Simulation summary

PET-OMAD-S (machine-learned potential) run on nitratine (sodium nitrate) (NaNO3) finished: direction-averaged CLTE at 300 K = 50.54 ×10⁻⁶ K⁻¹, mean Gruneisen parameter ⟨γ⟩ (300 K) = 1.851, Cp(300 K) = 89.90 J/(mol K), absolute entropy at 298.15 K = 110.20 J/(mol K) [experiment: heat capacity 22.24 cal/(mol K) (II, 298 K), standard entropy 27.8 cal/(mol K) (soda niter, 298 K)]
PET-OMAD-S (machine-learned potential) run on zinc-blende ZnSe, external pressure of 3 GPa finished: direction-averaged CLTE at 300 K = 4.856 ×10⁻⁶ K⁻¹, mean Gruneisen parameter ⟨γ⟩ (300 K) = 0.608, Cp(300 K) = 47.10 J/(mol K), absolute entropy at 298.15 K = 71.32 J/(mol K) [experiment: ZnSe (F-43m) at ambient pressure: linear thermal expansion coefficient 7.57 10⁻⁶/K (CVD), Grüneisen parameter 0.75 (high-temperature value, thermal expansion), standard entropy 16.8 cal/(mol K) (298 K); ZnSe (sphalerite, F-43m) at ambient pressure: heat capacity 49 J/(mol K)]
a learned potential, harmonic, at constant volume, on a structure that the potential relaxed and DFT didn't run on K2Al2As2O7 [P-3m1] finished: harmonic phonon heat capacity at 298 K calculated with a machine-learned potential = 238 J/(mol K)
PBEsol run on rock-salt rubidium iodide (RbI) [Fm-3m] finished: direction-averaged CLTE at 300 K = 41.21 ×10⁻⁶ K⁻¹, mean Gruneisen parameter ⟨γ⟩ (300 K) = 1.614, Cp(300 K) = 52.50 J/(mol K), absolute entropy at 298.15 K = 118.20 J/(mol K) [experiment: linear thermal expansion coefficient 39 10⁻⁶/K (rocksalt, 293 K), Grüneisen parameter 1.51 (NaCl structure, 298 K, thermodynamic), heat capacity 52.28 J/(mol K) (rock-salt, 298 K), standard entropy 118 J/(mol K) (298.15 K, evaluated compilation)]
PET-OMAD-S (machine-learned potential) run on RhCuAl2 [Fm-3m] finished: lowest zone-center optical phonon frequency (negative if imaginary) = 126.0 cm⁻¹, direction-averaged CLTE at 300 K = 15.29 ×10⁻⁶ K⁻¹, mean Gruneisen parameter ⟨γ⟩ (300 K) = 2.460, Cp(300 K) = 94.24 J/(mol K), absolute entropy at 298.15 K = 121.72 J/(mol K)
PET-OMAD-S (machine-learned potential) run on rutile ruthenium(IV) oxide (RuO2) finished: lowest zone-center optical phonon frequency (negative if imaginary) = 156.4 cm⁻¹, direction-averaged CLTE at 300 K = 2.914 ×10⁻⁶ K⁻¹, mean Gruneisen parameter ⟨γ⟩ (300 K) = 0.777, Cp(300 K) = 53.97 J/(mol K), absolute entropy at 298.15 K = 47.07 J/(mol K) [experiment: linear thermal expansion coefficient 3.6 10⁻⁶/K (polycrystal, 293 K), heat capacity 56.5 J/(mol K) (298 K)]
a learned potential, quasi-harmonic to first order, at constant pressure, on a structure that the potential relaxed and DFT didn't run on Co8Al3B6 [Cmmm] finished: heat capacity at constant pressure at 300 K by a learned potential = 330 J/(mol K)
r2SCAN, harmonic run on Y3Cu3Sb4 [I-43d], element: Sb finished: band-edge frequency ratio f_upper/f_lower of the first phononic bandgap calculated with r2SCAN (1 if no gap exists) = 1, zero-point energy (r2SCAN) = 24.8 meV per atom, S_vib(298 K, r2SCAN) = 379 J/(mol K), centroid of the Sb-projected phonon DOS calculated with r2SCAN = 124 cm⁻¹, r²SCAN average force constant of antimony = 121 N/m, one-dimensional root-mean-square displacement of antimony at 0 K from r2SCAN = 0.0354 Å
PET-OMAD-S (machine-learned potential) run on rock-salt lithium hydride (LiH) (remark: doubtful) finished: direction-averaged CLTE at 300 K = 11.16 ×10⁻⁶ K⁻¹, mean Gruneisen parameter ⟨γ⟩ (300 K) = 0.449, Cp(300 K) = 27.56 J/(mol K), absolute entropy at 298.15 K = 18.636 J/(mol K) [experiment: linear thermal expansion coefficient 34.8 10⁻⁶/K (298 K), heat capacity 27.9 J/(mol K) (298.15 K), standard entropy 20 J/(mol K) (298.15 K, evaluated compilation)]
a learned potential, harmonic, on a structure that the potential relaxed and DFT didn't run on Ni2BeZn2 [I4/mmm], element: Be finished: ω_upper/ω_lower of the lowest phonon gap (MLIP, 1 if none) = 1.82, zero-point vibrational energy (ZPVE) from a machine-learning interatomic potential = 42.8 meV per atom, S_vib (298 K, MLIP) = 137.0 J/(mol K), average vibrational frequency of Be from a machine-learning potential = 452 cm⁻¹, √⟨u²⟩ per Cartesian direction for Be at T = 298 K (machine-learned force field) = 0.088 Å
PET-OMAD-S (machine-learned potential) run on cubic cobalt diselenide (CoSe2) [Pa-3] finished: lowest zone-center optical phonon frequency (negative if imaginary) = 108.3 cm⁻¹, direction-averaged CLTE at 300 K = 11.49 ×10⁻⁶ K⁻¹, mean Gruneisen parameter ⟨γ⟩ (300 K) = 1.717, Cp(300 K) = 71.10 J/(mol K), absolute entropy at 298.15 K = 90.12 J/(mol K) [experiment: heat capacity 75.6 J/(mol K) (298 K, slightly extrapolated from data up to 282 K, read from graph), standard entropy 97.2 J/(mol K) (298 K, slightly extrapolated from data up to 282 K, read from graph)]
PBEsol run on ordered Al0.5Ga0.5N [R-3m] finished: absolute entropy at 298.15 K = 29.42 J/(mol K)
PET-OMAD-S (machine-learned potential) run on half-Heusler ZrNiSn [F-43m] finished: direction-averaged CLTE at 300 K = 9.203 ×10⁻⁶ K⁻¹, mean Gruneisen parameter ⟨γ⟩ (300 K) = 1.655, Cp(300 K) = 71.34 J/(mol K), absolute entropy at 298.15 K = 94.83 J/(mol K) [experiment: linear thermal expansion coefficient 11 10⁻⁶/K (323 to 673 K, high-temperature X-ray diffraction)]
PBEsol, harmonic run on AcC6 [P6/mmm] finished: ratio of upper to lower edge frequency of the lowest phonon band gap (PBEsol, 1 if no gap) = 1, PBEsol zero-point energy = 139.1 meV per atom, S_vib (298 K, PBEsol) = 87.5 J/(mol K)
PET-OMAD-S (machine-learned potential) run on ordered Sr0.75Ca0.25 [Pm-3m] finished: direction-averaged CLTE at 300 K = 23.70 ×10⁻⁶ K⁻¹, mean Gruneisen parameter ⟨γ⟩ (300 K) = 1.099, Cp(300 K) = 25.19 J/(mol K), absolute entropy at 298.15 K = 50.62 J/(mol K)
PET-OMAD-S (machine-learned potential) run on AuCu3-type ScIn3 finished: lowest zone-center optical phonon frequency (negative if imaginary) = 89.80 cm⁻¹, direction-averaged CLTE at 300 K = 14.65 ×10⁻⁶ K⁻¹, mean Gruneisen parameter ⟨γ⟩ (300 K) = 1.511, Cp(300 K) = 98.92 J/(mol K), absolute entropy at 298.15 K = 167.32 J/(mol K)